{"compound": "lanthanum beryllium aluminum sulfide (La3BeAlS7)", "space_group": "P63, No. 173", "method": "r2SCAN", "calculated E_gap [eV]": 2.5}
{"compound": "CaLaPdCu", "space_group": "Amm2", "method": "r2SCAN", "calculated E_gap [eV]": 0.0}
{"compound": "C5H4F2OS2", "space_group": "C2/c", "system": "+1% biaxial strain in the (100) plane", "method": "HSE06+D3", "calculated E_gap [eV]": 4.5}
{"compound": "SrHgZnF6", "space_group": "P-31c", "method": "HSE06", "calculated E_gap [eV]": 4.9}
{"compound": "ordered HgS0.25Se0.5Te0.25", "space_group": "Pmm2, No. 25", "system": "at 2 GPa", "method": "r2SCAN", "calculated E_gap [eV]": 0.0}
{"compound": "ordered NbMo0.5W0.5S3Se", "space_group": "P1, No. 1", "method": "HSE06+D3(BJ)", "remark": "doubtful", "calculated E_gap [eV]": 0.3}
{"compound": "CsBi(SeO4)2", "space_group": "R-3", "method": "HSE06", "calculated E_gap [eV]": 4.8}
{"compound": "lead cadmium uranium oxide (PbCdUO6)", "space_group": "Cmmm, No. 65", "method": "HSEsol", "calculated E_gap [eV]": 1.6}
{"compound": "CaPdSi", "space_group": "P213", "method": "HSE06", "calculated E_gap [eV]": 0.0}
{"compound": "Ba5In4Te4S7", "space_group": "Imm2, No. 44", "system": "on the r2SCAN+rVV10 structure", "method": "DD-RSH-CAM with spin-orbit coupling", "calculated E_gap [eV]": 2.4, "experimental value": "band gap 2.13 eV (optical absorption edge)"}
{"compound": "tetragonal strontium titanate", "space_group": "I4/mcm, No. 140", "method": "PBEsol0", "calculated E_gap [eV]": 4.1, "experimental value": "band gap 3.26 eV (perovskite, single crystal, 3 K, optical absorption)"}
{"compound": "Li2SiO3 (lithium metasilicate)", "space_group": "Cmc21, No. 36", "method": "HSE06", "calculated E_gap [eV]": 7.2}